[DFT (PBE)] Cd5ZnSSe5 (Pm), +2.4% uniaxial strain along [010]: lattice parameter along the a axis = 7.366 Å, unit-cell parameter b = 4.384 Å, c-axis length = 10.50 Å, volumetric mass density = 5.163 g/cc, avg. NN distance rNN = 2.598 Å, smallest first-neighbour distance of zinc = 2.484 Å
[DFT (PBEsol)] rhombohedral CoNiSi4 (R-3m, rhombohedral), Ge_Si center (4-fold site), 1 in 16: lattice parameter along the a axis = 3.784 Å, c-axis length = 18.55 Å, average bond length at the dopant site (4 nearest neighbors) = 2.349 Å, atomic volume change ΔΩ/Ω0 = 0.993 %
[r2SCAN meta-GGA] monoclinic Ge7Si5 (Cm, monoclinic), In_Si center (site 5 of 5), 6.67% In: lattice parameter along the a axis = 14.71 Å, unit-cell parameter b = 3.933 Å, c-axis length = 9.439 Å, average bond length at the dopant site (4 nearest neighbors) = 2.551 Å, atomic volume change ΔΩ/Ω0 = 1.585 %
[DFT (PBEsol)] hexagonal TiMoN2 (P-6m2, hexagonal): lattice parameter along the a axis = 2.839 Å, c-axis length = 5.524 Å, volumetric mass density = 7.399 g/cc, avg. NN distance rNN = 2.135 Å
[DFT (PBEsol)] face-centered cubic metallic silver: lattice parameter along the a axis = 4.053 Å, volumetric mass density = 10.77 g/cc, avg. NN distance rNN = 2.866 Å, smallest first-neighbour distance of silver = 2.866 Å, maximum first-shell Ag–neighbour separation r_max = 2.866 Å; vs measured: a = 4.085 Å, density = 10.5 g/cm³ (bulk)
[DFT (PBEsol)] rock-salt BaO (Fm-3m): lattice parameter along the a axis = 5.489 Å, volumetric mass density = 6.157 g/cc, avg. NN distance rNN = 2.745 Å, mean interatomic distance between oxygen and its 6 nearest neighbouring atoms = 2.745 Å; vs measured: a = 5.52 Å (sodium chloride structure, 298 K), density = 6.09 g/cm³ (halite, calculated from molar volume)
[DFT (PBEsol)] B1 potassium bromide: lattice parameter along the a axis = 6.556 Å, volumetric mass density = 2.805 g/cc, avg. NN distance rNN = 3.278 Å, mean interatomic distance between potassium and its 6 nearest neighbouring atoms = 3.278 Å; vs measured: a = 6.6 Å (NaCl type, 298 K), density = 2.75 g/cm³ (cubic, specific gravity)
[r2SCAN meta-GGA] LiMg2Ag (Fm-3m): lattice parameter along the a axis = 6.625 Å, volumetric mass density = 3.734 g/cc, avg. NN distance rNN = 2.869 Å, smallest first-neighbour distance of magnesium = 2.869 Å, maximum first-shell Mg–neighbour separation r_max = 2.869 Å
[DFT (PBEsol)] cubic Cr (elemental chromium) (Im-3m, cubic), at 8 GPa: lattice parameter along the a axis = 2.787 Å, volumetric mass density = 7.975 g/cc, avg. NN distance rNN = 2.414 Å, smallest first-neighbour distance of chromium = 2.414 Å, maximum first-shell Cr–neighbour separation r_max = 2.414 Å, ΔV/V0 = -2.639 %; vs measured: Cr (Im-3m) at ambient pressure: a = 2.88 Å; Cr (bcc, Im-3m) at ambient pressure: density = 7140 kg/m³
[DFT (PBEsol)] B2 TiRu (Pm-3m, cubic), at 6 GPa: lattice parameter along the a axis = 3.020 Å, volumetric mass density = 8.981 g/cc, avg. NN distance rNN = 2.615 Å, smallest first-neighbour distance of titanium = 2.615 Å, maximum first-shell Ti–neighbour separation r_max = 2.615 Å, ΔV/V0 = -2.398 %; vs measured: TiRu (CsCl type, Pm-3m) at ambient pressure: a = 3.06 Å
[DFT (PBEsol)] trigonal ScCuS2 (P3m1, trigonal), +0.8% uniaxial strain along [0001]: lattice parameter along the a axis = 3.694 Å, c-axis length = 5.964 Å, volumetric mass density = 4.066 g/cc, avg. NN distance rNN = 2.328 Å, smallest first-neighbour distance of sulfur = 2.252 Å, maximum first-shell S–neighbour separation r_max = 2.529 Å; vs measured: unstrained ScCuS2 (trigonal, P3m1): a = 3.733, c = 6.098 Å (single crystal)
[DFT (PBE)] tetragonal lead(II) titanate, -1.2% biaxial strain in the (110) plane: lattice parameter along the a axis = 3.824 Å, c-axis length = 4.694 Å, volumetric mass density = 7.331 g/cc, avg. NN distance rNN = 1.989 Å, smallest first-neighbour distance of titanium = 1.748 Å, maximum first-shell Ti–neighbour separation r_max = 1.748 Å; vs measured: unstrained PbTiO3 (macedonite, tetragonal perovskite, P4mm): density = 7.82 g/cm³; unstrained PbTiO3 (tetragonal perovskite, P4mm): a = 3.905 Å (293 K)
[DFT (PBE)] cubic CdO (cadmium monoxide) (F-43m, cubic): lattice parameter along the a axis = 5.154 Å, volumetric mass density = 6.229 g/cc, avg. NN distance rNN = 2.232 Å, shortest interatomic distance = 2.232 Å; vs measured: CdO (rock-salt, Fm-3m): density = 8.15 g/cm³
[DFT-LDA] monoclinic Ta2Nb4C3 (Cm, monoclinic): lattice parameter along the a axis = 11.18 Å, unit-cell parameter b = 3.088 Å, c-axis length = 7.263 Å
[DFT (PBEsol)] inverse perovskite barium lithium fluoride: lattice parameter along the a axis = 3.955 Å, volumetric mass density = 5.403 g/cc, avg. NN distance rNN = 2.141 Å, smallest first-neighbour distance of fluorine = 1.977 Å, maximum first-shell F–neighbour separation r_max = 1.977 Å; vs measured: a = 3.996 Å (inverse cubic perovskite, X-ray powder diffraction), density = 5.237 g/cm³ (single crystal, 293 K, X-ray density)
[r2SCAN meta-GGA] SnSi3 (Fmm2), +1% biaxial strain in the (001) plane: lattice parameter along the a axis = 4.064 Å, unit-cell parameter b = 9.736 Å, c-axis length = 10.10 Å, volumetric mass density = 3.372 g/cc, avg. NN distance rNN = 2.426 Å, smallest first-neighbour distance of silicon = 2.380 Å
[DFT (PBE)] orthorhombic Ti2N2O (Cmc2_1, orthorhombic): lattice parameter along the a axis = 10.09 Å, unit-cell parameter b = 6.052 Å, c-axis length = 5.466 Å, volumetric mass density = 2.780 g/cc, avg. NN distance rNN = 1.859 Å, mean interatomic distance between oxygen and its 2 nearest neighbouring atoms = 1.825 Å
[DFT (PBEsol)] W2CoNi (Pmmm): lattice parameter along the a axis = 2.635 Å, unit-cell parameter b = 3.696 Å, c-axis length = 5.268 Å, volumetric mass density = 15.71 g/cc, avg. NN distance rNN = 2.615 Å
[DFT (PBEsol)] tetragonal thallium indium selenide: lattice parameter along the a axis = 7.987 Å, c-axis length = 6.814 Å, volumetric mass density = 7.290 g/cc, avg. NN distance rNN = 2.817 Å, mean interatomic distance between indium and its 4 nearest neighbouring atoms = 2.622 Å; vs measured: a = 8.075 Å, density = 7.18 g/cm³ (tetragonal, single crystal, 293 K)
[DFT (PBEsol)] rhombohedral TlBiSeTe (R3m, rhombohedral): lattice parameter along the a axis = 4.368 Å, c-axis length = 22.68 Å
[DFT (PBEsol)] tetragonal CuIn2PS2 (I-4m2, tetragonal): lattice parameter along the a axis = 4.016 Å, c-axis length = 16.59 Å, volumetric mass density = 4.820 g/cc, avg. NN distance rNN = 2.408 Å, shortest interatomic distance = 2.307 Å
[DFT (PBEsol)] BaSrTi2O6 (Fm-3m), -0.75% uniaxial strain along [111]: lattice parameter along the a axis = 7.866 Å, volumetric mass density = 5.688 g/cc, avg. NN distance rNN = 2.128 Å, smallest first-neighbour distance of strontium = 2.772 Å, maximum first-shell Sr–neighbour separation r_max = 2.789 Å, average lateral strain = 0.174 %
[DFT (PBEsol)] Cu2O (Pn-3m), -3% uniaxial strain along [111]: lattice parameter along the a axis = 4.230 Å, volumetric mass density = 6.285 g/cc, avg. NN distance rNN = 1.831 Å, smallest first-neighbour distance of oxygen = 1.829 Å, maximum first-shell O–neighbour separation r_max = 1.834 Å, average lateral strain = 1.405 %; vs measured: unstrained Cu2O (Pn-3m): a = 4.27 Å; unstrained Cu2O (cubic, Pn-3m): density = 6 g/cm³
[DFT (PBEsol)] halite (common salt): lattice parameter along the a axis = 5.604 Å, volumetric mass density = 2.206 g/cc, avg. NN distance rNN = 2.802 Å; vs measured: a = 5.638 Å (rock salt), density = 2.163 g/cm³ (halite, at STP)
[DFT (PBEsol)] tetragonal hafnium(II) hydride, +1.6% biaxial strain in the (001) plane: lattice parameter along the a axis = 3.522 Å, c-axis length = 4.142 Å, volumetric mass density = 11.67 g/cc, avg. NN distance rNN = 2.043 Å, smallest first-neighbour distance of hydrogen = 2.043 Å, maximum first-shell H–neighbour separation r_max = 2.071 Å; vs measured: unstrained HfH2 (tetragonal, I4/mmm): a = 4.882 Å (298 K, face-centred tetragonal cell), density = 11.4 g/cm³ (298 K)
[DFT (PBEsol)] B2 caesium iodide: lattice parameter along the a axis = 4.514 Å, volumetric mass density = 4.691 g/cc, avg. NN distance rNN = 3.909 Å, mean interatomic distance between iodine and its 8 nearest neighbouring atoms = 3.909 Å; vs measured: a = 4.57 Å (CsCl type, 298 K), density = 4.525 g/cm³ (CsCl structure)
[PBE+D3(BJ)] rhombohedral TaSeTe (R3m, rhombohedral), Bi_Se center, 8.33% Bi: lattice parameter along the a axis = 3.557 Å, c-axis length = 19.61 Å, average bond length at the dopant site (3 nearest neighbors) = 2.927 Å, atomic volume change ΔΩ/Ω0 = 2.244 %
[r2SCAN meta-GGA] ZrSiC2 (R3m): lattice parameter along the a axis = 3.309 Å, c-axis length = 16.90 Å, volumetric mass density = 4.456 g/cc, avg. NN distance rNN = 1.973 Å, smallest first-neighbour distance of silicon = 1.890 Å, maximum first-shell Si–neighbour separation r_max = 1.994 Å
[DFT (PBEsol)] trigonal BaAlGeH (P3m1, trigonal), at 2 GPa: lattice parameter along the a axis = 4.298 Å, c-axis length = 4.985 Å, volumetric mass density = 4.956 g/cc, avg. NN distance rNN = 2.133 Å, smallest first-neighbour distance of aluminum = 1.735 Å, maximum first-shell Al–neighbour separation r_max = 1.735 Å; vs measured: BaAlGeH (P3m1) at ambient pressure: a = 4.344 Å (295 K, powder X-ray diffraction)
[r2SCAN meta-GGA] smithsonite (zinc(II) carbonate) (R-3c, rhombohedral): lattice parameter along the a axis = 4.661 Å, c-axis length = 14.95 Å, volumetric mass density = 4.440 g/cc, avg. NN distance rNN = 1.454 Å; vs measured: a = 4.66, c = 15.02 Å (smithsonite), density = 4.43 g/cm³ (smithsonite, X-ray density)
[DFT (PBEsol)] fcc gold, at 8 GPa: lattice parameter along the a axis = 4.027 Å, volumetric mass density = 20.04 g/cc, avg. NN distance rNN = 2.847 Å, smallest first-neighbour distance of gold = 2.847 Å, maximum first-shell Au–neighbour separation r_max = 2.847 Å, ΔV/V0 = -4.004 %; vs measured: Au (fcc, Fm-3m) at ambient pressure: a = 4.079 Å (298 K, X-ray diffraction); Au (native gold, Fm-3m) at ambient pressure: density = 19.3 g/cm³
[DFT (PBEsol)] monoclinic KLaC4 (C2, monoclinic): lattice parameter along the a axis = 6.931 Å, unit-cell parameter b = 4.887 Å, c-axis length = 7.461 Å